| Crystal | Space group | Method | Result | expt. |
|---|---|---|---|---|
| Na3La2CeS6 | C2/m | HSE | calculated minimum direct energy gap 2.91 eV | - |
| Na2Sn3I8 | No. 12 | HSE | calculated minimum direct energy gap 2.81 eV | - |
| Pb2Mn2O5 | No. 62 | HSE | calculated minimum direct energy gap 1.74 eV; bandgap calculated with spin–orbit coupling (SOC) 1.74 eV | - |
| LuBiPo3 | R3m | HSE06+D3 | calculated minimum direct energy gap 0.55 eV; density ρ 10.00 g/cc; energy relative to competing phases 16 meV atom⁻¹ | - |
| monoclinic Cu2GeS3 | Cc | r²SCAN | calculated minimum direct energy gap 0.43 eV | band gap 1.65 eV (powder, 295 K, quantum-efficiency edge) |
| Sr4Bi2O | P21/m | HSE | calculated minimum direct energy gap 0.57 eV; bandgap calculated with spin–orbit coupling (SOC) 0.13 eV; calculated min. direct gap (incl. SOC) 0.13 eV | - |
| Na4CuTeO6 | No. 15 | HSE | calculated minimum direct energy gap 3.77 eV; bandgap calculated with spin–orbit coupling (SOC) 3.72 eV | - |
| CuGa5S8 | No. 111 | HSE | calculated minimum direct energy gap 2.37 eV | - |